Experimental results

## NiAs (P63/mmc, 4 atoms per cell, diffraction)
Measured results
unit-cell volume: 56.29 Å³, or 14.07 Å³ per atom

## Th (fcc, Fm-3m, 4 atoms per cell, first of two samples)
Measured results
unit-cell volume: 131.4 Å³, or 32.85 Å³ per atom

## GdAgMg (P-62m, 9 atoms per cell)
Measured results
unit-cell volume: 214.5 Å³, or 23.83 Å³ per atom

## Cu2As (P4/nmm, 6 atoms per cell, diffraction)
Measured results
unit-cell volume: 85.26 Å³, or 14.21 Å³ per atom